Simulation summary

F<sub>12</sub>Li<sub>2</sub>OsRu (space group C2, No. 5)
functional: SevenNet-0 (machine-learned potential)
bulk modulus B<sub>0</sub>: 24 GPa

c-In<sub>2</sub>O<sub>3</sub>, defect pair of substitutional aluminum on the indium site and substitutional carbon on the oxygen site
functional: DFT (r2SCAN)
remark: Al_In–C_O(+6) may not be converged; C_O(+6) may not be converged
complex binding energy ((Al<sub>In</sub>-C<sub>O</sub>)[6+] from Al<sub>In</sub>[0] + C<sub>O</sub>[6+], energy released on pairing): 1.30 eV

C<sub>24</sub>H<sub>34</sub>O<sub>14</sub> (space group P-1, No. 2)
functional: r²SCAN+rVV10
E above hull: 124 meV per atom
cohesive energy: 4.75 eV atom⁻¹
ρ: 1.46 g/cm³

CaCuF<sub>4</sub> (space group I4/mcm, No. 140)
functional: r²SCAN+U
cell volume per atom: 12.4 Å3/atom
lab value: volume = 12.43 Å³/atom (diffraction)

Ni<sub>3</sub>Si<sub>5</sub>Y<sub>2</sub>(021) surface (space group Ibam, No. 72), outermost layer Ni3Si5Y2, subsurface Ni3Si5Y2
functional: DFT (r2SCAN)
surface formation energy: 1.54 J/m2

alpha-Al2O3 (space group R-3c), Ga on Al's site next to Si on Al's site
functional: DFT (r2SCAN)
remark: some electrons of Ga_Al–Si_Al(-3) may be the host's own
metastable (2-/3-) thermodynamic transition level above the valence band edge: 6.19 eV

α-Ta(100) on top of hexagonal CuI(11-20), fit 2
functional: r²SCAN+rVV10
shortest distance across the interface: 2.64 Å
interface dipole Δ: -0.292 eV

CoYZn (space group C2/m, No. 12)
functional: DFT (r2SCAN)
net spin moment: 0.30 μ_B/atom

wurtzite AlN, defect pair of substitutional oxygen on the nitrogen site and substitutional zinc on the aluminum site
functional: PBE0
(+/0) thermodynamic transition level above the valence band edge: 0.56 eV

C13H12BrCl2NO5 (space group P-1)
functional: r²SCAN+rVV10
E above hull: 354 meV per atom
cohesive energy: 4.71 eV atom⁻¹
ρ: 1.87 g/cm³

Rb2PbW3O12 (space group R-3m)
functional: DFT (r2SCAN)
energy separation between the two highest valence bands: 0.00 eV

Cl<sub>6</sub>K<sub>2</sub>NaRh (space group P-3m1, No. 164)
functional: r²SCAN+rVV10
effective mass of electrons: 1.50 m0